Crystal & Space group & Case & Functional & Remark & Result & expt. \\
\hline
CrSiTe3 & R-3 & - & r2SCAN+rVV10 & - & hydrostatic pressure coefficient of the energy gap -6.2 meV/GPa; calculated band gap volume deformation potential 0.15 eV; calculated volume deformation potential of the minimum direct band gap -0.02 eV; d ln M/d ln V 0.25; K 24.6 GPa & bulk modulus = 37 GPa \\
NaAgF3 & P2_1/c & - & DFT-r2SCAN & - & effective mass of electrons 2.70 m₀ & - \\
LaHfAgN & Cmcm & - & DFT-r2SCAN & doubtful: two programs disagree under PBEsol & lattice parameter b 19.78 Å; mean distance d_avg of the 4 nearest atoms from the Hf site 2.237 Å & - \\
EuMn2Sb2 & P-3m1 & - & r2SCAN+U & - & TCW -484 K & - \\
2H-BaNiO3 & P63/mmc & holes & r2SCAN+U+SOC & - & S at carrier concentration 1e+18 cm⁻³ and T = 300 K 732 μV/K; S at carrier concentration 1e+19 cm⁻³ and T = 300 K 534 μV/K; S at carrier concentration 1e+20 cm⁻³ and T = 300 K 339 μV/K; S at carrier concentration 1e+21 cm⁻³ and T = 300 K 167 μV/K & - \\
Mn13Fe3 & Amm2 & zinc dopant on an iron site (Zn_Fe) (next to 2 Fe and 10 Mn), 1 in 6 & DFT-PBEsol & doubtful: two programs disagree under PBEsol & substitutional energy 0.5 eV & - \\
Ba2MgPt4In3 & P-4m2 & - & DFT-r2SCAN & - & nearest-neighbour Pt–In distance 2.71 Å; nearest-neighbour Mg–Pt distance 2.74 Å; nearest-neighbour Ba–Pt distance 3.49 Å & - \\
AgScNpSe4 & Imma & - & r2SCAN+rVV10 & - & valence-band separation Ev1 − Ev2 within the VBM spin channel 0.02 eV & - \\